r²SCAN+rVV10 predicts that PdNi2Te6 (P-31m, trigonal) has a volume of 23.3 Å³/atom. DFT-PBEsol predicts that Si2CSn (Pmm2, orthorhombic) (at 4.5 GPa) has a volume of 15.8 Å³/atom. DFT-PBEsol gives GaZr3N (Cmcm, orthorhombic) (-1% uniaxial strain along [001]) a volume of 16.7 Å³/atom. r²SCAN+rVV10 predicts that ScSb3Te6 (C2/m) has a volume of 32.5 Å³/atom. DFT-r2SCAN predicts that Zr3Hf3ScN8 (R-3m, rhombohedral) has a volume of 12.2 Å³/atom. DFT-r2SCAN gives PtSc2Ge (P21/m, monoclinic) a volume of 19.1 Å³/atom. DFT-r2SCAN gives Y3Ni3Cu (Cmcm) a volume of 18.4 Å³/atom. DFT-r2SCAN gives AlCo2Y (Pmma, orthorhombic) a volume of 16.8 Å³/atom. DFT-r2SCAN gives MgNa2GeCl6 (R3, rhombohedral) a volume of 23.8 Å³/atom. DFT-PBEsol predicts that TaCa2KO5 (Immm, orthorhombic) has a volume of 14.2 Å³/atom. HISS gives InCu2Zr (Pmmm, orthorhombic) a volume of 16.9 Å³/atom. Experiment gives InCu2Zr (Fm-3m) a volume of 16.15 Å³/atom (diffraction). vdW-DF2 predicts that ZnRuMn2C (P4/mmm, tetragonal) (remark: not the ground state; doubtful) has a volume of 13.2 Å³/atom. DFT-r2SCAN gives Ni5Li4O10 (P-1, triclinic) a volume of 8.7 Å³/atom. DFT-r2SCAN predicts that InAg2Au2 (C2/c, monoclinic) has a volume of 18.2 Å³/atom. PET-OMat-S (machine-learned potential) predicts that Co7Zr4Ge6 (Im-3m, cubic) has a volume of 14.4 Å³/atom. r²SCAN+U predicts that PdNiZnF6 (P-31c, trigonal) has a volume of 12.1 Å³/atom. DFT-r2SCAN gives Na2CoN (P-3m1) a volume of 15.7 Å³/atom. PET-OMAD-S (machine-learned potential) gives double perovskite MoZnBa2O6 a volume of 13.2 Å³/atom. r²SCAN+rVV10 predicts that Mo2VTe6 (C2/m, monoclinic) has a volume of 26.2 Å³/atom. DFT (LDA) gives GaInKNaF6 (F-43m, cubic) a volume of 13.4 Å³/atom. r²SCAN-L gives antifluorite dipotassium telluride (+4.5% uniaxial strain along [001]) a volume of 45.7 Å³/atom. When unstrained K2Te (Fm-3m) is measured, the volume is 45.15 Å³/atom (diffraction). r²SCAN+U gives Mn2BaO4 (P21/m, monoclinic) a volume of 13.9 Å³/atom. r²SCAN+U+rVV10 predicts that Cu3Rb4Br10 (I4/mmm, tetragonal) has a volume of 28.4 Å³/atom. r²SCAN+rVV10 predicts that NiHgF6 (R-3) has a volume of 12.1 Å³/atom.